CaMgO<sub>2</sub> (calcium magnesium oxide) (No. 59), +1.6% (001) biaxial strain by r²SCAN => lowest optical phonon at the zone centre (negative if imaginary) -56.83 cm⁻¹, mean electronic relative permittivity 3.377, long-wavelength refractive index (mean over directions) 1.838
Sr5Ca3Te8 (R-3m) by HSE06 => calculated least direct gap 2.36 eV, calculated band gap with spin-orbit coupling 2.06 eV, calculated least direct gap with spin-orbit coupling 2.06 eV
C4H8N2O3 (P21), at 1 GPa by rVV10 => calculated band gap 4.2 eV [observed: C4H8N2O3 (P21) at ambient pressure: optical gap = 4.95 eV (powder, 300 K, optical absorption onset)]
LiBaAlSb2 (I-4m2) by PBEsol => shear modulus (Hill average) 21.68 GPa, Young's modulus (Hill average) 55.24 GPa, elastic constant C11 85.86 GPa, elastic constant C12 13.88 GPa, elastic constant C13 25.78 GPa, elastic constant C33 65.14 GPa